crystal & symmetry & case & functional & remark & result & experiment \\
\hline
V$_2$HfCeO$_6$ & P1 & - & r2SCAN+U & - & mean electron mass 14.00 m_e & - \\
TiAgTeO$_6$ & C2/c & 300 K & r2SCAN & - & lattice thermal conductivity (a) 8.6 W/(m K); lattice thermal conductivity (b) 7.4 W/(m K); lattice thermal conductivity (c) 3.6 W/(m K) & - \\
SnZnF$_4$ & P$\bar{1}$ & holes in the valence band & HSE06+SOC & - & highest power factor over relaxation time (300 K) 10 ×10¹⁰ W/(m K² s); highest power factor over relaxation time (600 K) 20 ×10¹⁰ W/(m K² s); highest power factor over relaxation time (900 K) 28 ×10¹⁰ W/(m K² s) & - \\
ordered Zn$_{0.25}$Hg$_{0.75}$P$_2$ & C2/m & - & r2SCAN+D3(BJ) & - & lattice constant a 9.523 Å; lattice constant b 6.573 Å; lattice constant c 7.827 Å; density 6.332 g/cm³; mean distance to the nearest neighbour 2.283 Å; β of the conventional cell 101.6 ° & - \\
VCrTe$_4$ & C2/m & - & r2SCAN+rVV10 & - & mean Bader basin volume (Cr) 11.9 Å³; mean Bader basin volume (V) 11.5 Å³; mean Bader basin volume (Te) 33.0 Å³ & - \\
Cr(110) on top of NaTaO$_3$(001) (orthorhombic perovskite structure) & - & - & r2SCAN+rVV10 & this method failed a lab check: a work of adhesion's change between two substrates & work of separation 1.88 J/m²; work of adhesion (at most twice the metal's surface energy) 1.88 J/m²; contact angle 114 degrees & - \\
TiCrCl$_6$ & C2/c & - & HSE06 & - & calculated band gap 2.42 eV & - \\
M-type TaLuO$_4$ & C2/c & uniaxial [001] strain of -0.5% & r2SCAN & - & lowest optical phonon at the zone centre (negative if imaginary) 103.4 cm⁻¹; mean electronic relative permittivity 4.407; long-wavelength refractive index (mean over directions) 2.099 & unstrained TaLuO4 (M'-type fergusonite, P2/a, P2/c): electronic permittivity 4.18 (ceramic, 300 K, infrared reflectivity fit) \\
ordered MgTe$_{0.75}$Se$_{0.25}$ & P$\bar{4}$m2 & - & derived from AMSET without the carriers' screening of phonons (r2SCAN's bands fitted to HSE06's, with spin-orbit coupling), and from the phonons' Boltzmann equation (r2SCAN+rVV10) & - & peak figure of merit with electrons at 300 K for the calculated lattice 0.006 & - \\
YRh2Pt3 & Cmmm & - & r2SCAN & - & elastic constant (C44) 76.7 GPa; elastic constant (C55) 77.9 GPa; elastic constant (C66) 82.3 GPa & - \\
Zn$_2$GdSiGe & P4/nmm & - & MACE-MPA-0 (machine-learned potential) & - & bulk modulus 79 GPa & - \\
AgCu2AsTe4 & I-42m & - & r2SCAN+rVV10 & - & highest mode slope 6.0 cm-1/GPa; highest mode Gruneisen parameter 1.66; least Gruneisen parameter of modes from 50 cm-1 -0.8; bulk modulus 56 GPa & - \\
Zr4Rh3Au & Imm2 & - & r2SCAN & - & elastic constant (C44) 51.7 GPa; elastic constant (C55) 18.0 GPa; elastic constant (C66) 71.4 GPa & - \\
cubic Al(100)/orthorhombic ScSi(010) interface & - & - & r2SCAN+rVV10 & - & work of separation 1.80 J/m²; shortest distance across 2.62 Å; contact potential 1.71 eV & - \\
AuRhHf$_2$ & C2/m & - & r2SCAN & - & shear modulus 51.2 GPa; Young's modulus 139 GPa; Poisson ratio 0.36; density 14.5 g/cm³; hydrostatic bulk modulus 160 GPa; universal anisotropy index 2.1 & - \\
Nb2Mn3Fe & P63/mmc & - & r2SCAN & - & field gradient Vzz (Nb) 0.98 ×10²¹ V/m²; field gradient's asymmetry (Nb) 0.29; quadrupole coupling size (Nb) 7.61 MHz; highest NQR line (Nb) 1.26 MHz; field gradient Vzz (Mn) -1.97 ×10²¹ V/m²; field gradient's asymmetry (Mn) 0.70 & - \\
RbB$_3$O$_5$ & P2$_1$2$_1$2$_1$ & - & r2SCAN+SOC & - & valence spin splitting 6 meV; conduction spin splitting 0.00 meV & - \\
Cu$_4$CaP$_2$ & P4$_2$/mnm & holes in the valence band & r2SCAN+SOC & The undoped crystal's own electrons and holes change the coefficient by 10 μV/K or more up to 10²¹ per cm³ at 300 K, up to 10²¹ at 600 K and up to 10²¹ at 900 K, and the second set's often at heavier doping and lower temperature too. Those values, of which some even have their sign reversed, hang on the overlap, and on giving electrons and holes the same relaxation time. r2SCAN can close a real gap & Seebeck coefficient at 900 K (doping 1e+18 per cm³) -16 μV/K; Seebeck coefficient at 900 K (doping 1e+19 per cm³) -16 μV/K; Seebeck coefficient at 900 K (doping 1e+20 per cm³) -15 μV/K; Seebeck coefficient at 900 K (doping 1e+21 per cm³) -13 μV/K & - \\
Ag$_2$Y$_5$Si$_2$ & Cmce & - & r2SCAN & - & colour CIELAB (L*) 73; colour CIELAB (a*) 3; colour CIELAB (b*) 1; colour CIELAB (C*) 3 & - \\
Al$_2$GeO$_5$ & Cmcm & (110) facet, 2 O termination above O, from the bulk band edges & r2SCAN & - & surface electron affinity 2.72 eV & - \\
C$_{11}$H$_{19}$NO$_6$ & P2$_1$ & - & r2SCAN+rVV10 & - & field gradient Vzz (N) -9.61 ×10²¹ V/m²; field gradient's asymmetry (N) 0.23; quadrupole coupling size (N) 4.75 MHz; highest NQR line (N) 3.84 MHz & - \\
NiBiO$_4$ & I4$_1$md & - & r2SCAN+U & - & volume 11.7 Å³/atom & - \\
AgTlK$_2$Cl$_6$ & P2$_1$/c & - & r2SCAN+rVV10 & - & nearest neighbours (Tl–Cl) 2.60 Å; nearest neighbours (Ag–Cl) 2.65 Å; nearest neighbours (K–Cl) 3.12 Å & - \\
Co$_3$Zr$_2$Ge$_2$ & R3m & - & r2SCAN & - & net moment 0.00 μB/atom & - \\
Mo$_3$HfCs$_2$O$_{12}$ & C2/c & - & r2SCAN & - & energy above hull 0.0 meV/atom; cohesive energy 5.75 eV/atom; density 4.35 g/cm³; formation energy with spin-orbit coupling -2.491 eV/atom & - \\
Y2Pt4CuAl3 & P-4m2 & - & r2SCAN & - & states at Fermi level with spin-orbit coupling 0.41 per eV per atom; cohesive energy with spin-orbit coupling 5.41 eV/atom & - \\
Al$_3$Si & Pm$\bar{3}$m & - & r2SCAN, from the Fermi surface & - & mean plasma frequency 11.97 eV & - \\
tetragonal Zr$_2$Ni(101)/hexagonal Pd$_2$Ge(10$\bar{1}$0) interface & - & - & r2SCAN+rVV10 & - & work of separation 3.85 J/m²; shortest distance across 2.41 Å; contact potential -1.12 eV & - \\
Zr$_3$La & P4/mmm & - & r2SCAN & - & width of hyperbolic range 0.00 eV; mean interband ε2 from 800 to 2500 nm 49 & - \\
amorphous Si58Al42 oxynitride with 33% N & - & - & a learned potential & - & density 2.742 g/cm³; number density 81.804 atoms/nm³; mean coordination of the cations 4.103 & - \\
CsTmS2 & R-3m & Ba on Cs's site & r2SCAN+rVV10 with HSE06 band edges & 4f levels left out & transition level above valence band (+1/0) 2.95 eV; transition level below conduction band (+1/0) 0.05 eV & - \\
FeNiPt2 & P4/mmm & - & r2SCAN & - & magnetisation 1.11 T; spin polarisation at Fermi level -52 % & - \\